Calculated properties

Task: estimate the r2SCAN+rVV10 result for Cu2GeTe2 (C2/c).
Answer: shortest Cu–Cu bond length 2.49 Å, shortest Cu–Te bond length 2.55 Å and shortest Cu–Ge bond length 2.61 Å

Q: What does r2SCAN+U give for β-ferric oxide (evaluated at temperature T = 300 K)?
A: The frequency at which the normalised accumulated lattice thermal conductivity reaches 50% is 72 cm^-1 and the frequency at which the normalised accumulated lattice thermal conductivity reaches 90% is 168 cm^-1.

Q: What does B1WC give for Al3GaAs3Sb (P3m1) (+2.4% biaxial strain parallel to (0001))?
A: The volume per atom is 24.9 Å3/atom.

Task: estimate the PET-OMat-S (machine-learned potential) result for SnZrS4 (P-4m2).
Answer: Hill-averaged shear modulus GH 23.52 GPa, Hill-averaged Young's modulus 58.25 GPa, C11 79.11 GPa, C12 11.58 GPa, C13 24.41 GPa and C33 55.96 GPa

Task: estimate the r2SCAN+rVV10 shifted to the HSE06 gap result for C14H22O2 (P21).
Answer: refractive index in the long-wavelength limit 1.62, high-frequency relative permittivity 2.64, optical constant n at 589 nm 1.64, long-wavelength birefringence 0.036, birefringence Δn at 589 nm 0.038 and νd 67

Q: What does r²SCAN give for ScAgSi2O6 (C2/c)?
A: The rms atomic displacement of silver per Cartesian direction at 0 K is 0.047 Å, the rms atomic displacement of scandium per Cartesian direction at 0 K is 0.040 Å, the rms atomic displacement of silicon per Cartesian direction at 0 K is 0.041 Å and the rms atomic displacement of oxygen per Cartesian direction at 0 K is 0.057 Å.

Q: What does GGA-PBEsol give for A15 vanadium-gallium (Pm-3n)?
A: The ρ_calc is 7.019 g/cc, the nearest-neighbor distance averaged over all atoms is 2.431 Å, the length of lattice vector a is 4.722 Å and the mean distance between the gallium site and the 12 closest atoms is 2.640 Å.
When it is measured, the density is 6.6 g/cm³ (A15 (Cr3Si type)) and a = 4.815 Å (Cr3Si type (A15)).

Task: estimate the r2SCAN+rVV10 result for SnKCs2Sb2 (Ibam).
Answer: shortest Sn–Sb bond length 3.01 Å, shortest K–Sb bond length 3.47 Å and shortest Cs–Sb bond length 3.85 Å

Q: What does r²SCAN give for LuAuGe (P63mc)?
A: The K0 is 107 GPa.

Q: What does optB88-vdW give for Au4Ge (P4/nbm)?
A: The theoretical band gap Eg is 0.00 eV.

Task: estimate the HSE result for Al on Si's site next to Ge on Si's site in β-Si3N4 (P63/m).
Answer: pairing energy for (Al_Si–Ge_Si)^{×} from Al_Si^{×} + Ge_Si^{×} (> 0 is attractive) -0.06 eV and pairing energy for (Al_Si–Ge_Si)′ from Al_Si′ + Ge_Si^{×} (> 0 is attractive) -0.05 eV

Task: estimate the r²SCAN result for iron on the aluminum site (5-fold site) in andalusite (Al2SiO5) (1/16 substitution).
Answer: net magnetic moment of the simulation cell (spin only) 5 μB and maximum site-projected spin moment 3.964 μB

Task: estimate the r²SCAN result for TaNb2Rh3 (P4/mmm).
Answer: color coordinate L* 83, redness (a*) -2, CIELAB b* 1 and CIELAB chroma C* 3

Task: estimate the r²SCAN result for GaRh2Y5 (I4/mcm).
Answer: saturation magnetization 0.033 T and spin polarisation at the Fermi level 6 %

Task: estimate the HSE result for platinum on the aluminum site in L12 titanium trialuminide (Pm-3m) (1/24 substitution).
Answer: DOS near EF (about ±0.4 eV) 0.369 states/eV per atom

Task: estimate the HSE result for BiCa4SbS (I4mm).
Answer: theoretical minimum vertical gap between the valence and conduction bands 1.51 eV, bandgap calculated with spin–orbit coupling (SOC) 1.03 eV and theoretical smallest same-k valence-to-conduction gap with SOC 1.18 eV

Task: estimate the mBJ result for Al4PAsBiSb (Pm) (remark: doubtful).
Answer: electron effective mass m* 0.20 m_0

Q: What does r2SCAN+rVV10 shifted to the HSE06 gap give for ZrCu2Rb2Te4 (C222)?
A: The refractive index na at 589 nm is 3.13, the refractive index at 589 nm for light polarized along b is 2.89 and the refractive index for 589 nm light polarised parallel to the c-axis is 3.05.

Task: estimate the r²SCAN result for InTaHf2 (P4/mmm).
Answer: volume-normalised absorption cross-section of a small spherical particle in water over 400–700 nm 11 μm²/μm³ and volume-normalised absorption cross-section of a small spherical particle in water over 700–1350 nm 6.1 μm²/μm³

Q: What does r2SCAN+D3(BJ) give for K2RbCsOI2 (I4mm)?
A: The electron effective mass m* is 0.36 m_0.

Q: What does r2SCAN+rVV10 give for LaOS(201)/hexagonal MoTe2(0001), lattice match 2?
A: The work of separation is 0.331 J/m2, the minimum atom–atom distance between film and substrate is 3.29 Å and the dipole potential step across the interface is -0.147 eV.

Task: estimate the r²SCAN result for Sc2V4Fe3C3 (C2/c).
Answer: DOS at the Fermi level 0.54 per eV per atom

Q: What does r2SCAN+rVV10 with HSE06 band edges give for a tellurium-on-gallium antisite in GaTeCl (Pnnm)?
A: The Ec − ε(+3/+1) is 2.35 eV, the ε(+1/0) − Ev is 1.17 eV, the Ec − ε(+1/0) is 1.86 eV, the ε(0/-1) − Ev is 1.74 eV and the Ec − ε(0/-1) is 1.29 eV.

Q: What does r²SCAN give for G-type lanthanum disilicate?
A: The αe is 13.3 and the mean LO phonon frequency ωLO is 54 meV.

Task: estimate the r²SCAN result for Sn3Nb2Hf3 (P63/mcm).
Answer: size of the Nb NMR quadrupolar coupling CQ 53.2 MHz, highest pure quadrupole resonance frequency of niobium 8.86 MHz, EFG tensor eigenvalue Vzz for Sn 10.5 ×10²¹ V/m² and Sn-site field-gradient asymmetry parameter 0.83

Q: What does r²SCAN give for In2IrRhLa6 (R-3)?
A: The Ir 5d orbital occupancy per atom is 7.9, the centre of gravity of the occupied Ir 5d states with respect to the Fermi energy is -3.36 eV, the In 5s orbital occupancy per atom is 1.3, the centre of gravity of the occupied In 5s states with respect to the Fermi energy is -5.07 eV, the In 5p orbital occupancy per atom is 2.4 and the centre of gravity of the occupied In 5p states with respect to the Fermi energy is -0.98 eV.

Task: estimate the HSE result for W12In11CuO48 (P1) (remark: the magnetic order is undecided).
Answer: highest magnetic moment on any atom 0.40 μB and saturation magnetization 0.00 T

Q: What does r²SCAN give for Ca2[B3O3(OH)6](OH)·3H2O (P-1)?
A: The shear elastic modulus is 30.2 GPa, the E-modulus is 76.1 GPa, the Poisson ratio (ν) is 0.26, the ρ_calc is 2.25 g/cc, the bulk modulus −V(∂P/∂V) is 52.1 GPa and the elastic anisotropy (universal index) is 0.55.

Q: What does r²SCAN give for MnP-type iridium monosilicide (Pnma) (uniaxial strain ε = +4.5% along [010])?
A: The length of lattice vector a is 5.489 Å, the lattice constant b is 3.416 Å, the lattice constant c is 6.138 Å, the ρ_calc is 12.71 g/cc, the nearest-neighbor distance averaged over all atoms is 2.405 Å and the min. Ir–1NN distance is 2.405 Å.
As measured, IrSi (Pnma) has a = 5.546 Å (powder, on the paper's own axes). As measured, unstrained IrSi (Pnma) has a density of 13.065 g/cm³ (X-ray).

Task: estimate the r2SCAN with spin–orbit coupling result for electrons as charge carriers in LiB6C (Amm2).
Answer: peak relaxation-time-normalized power factor at 300 K 2.6 ×10¹⁰ W/(m K² s), peak relaxation-time-normalized power factor at 600 K 7.2 ×10¹⁰ W/(m K² s) and peak relaxation-time-normalized power factor at 900 K 13 ×10¹⁰ W/(m K² s)

Q: What does r²SCAN give for Nb7CoLi24O32 (Cm)?
A: The ρ_calc is 3.93 g/cc, the energy relative to the most stable decomposition products is 20 meV/atom and the cohesive energy is 5.28 eV/atom.

Task: estimate the r2SCAN+rVV10 result for IrAg2Cl6 (R-3).
Answer: formation energy -0.70 eV/atom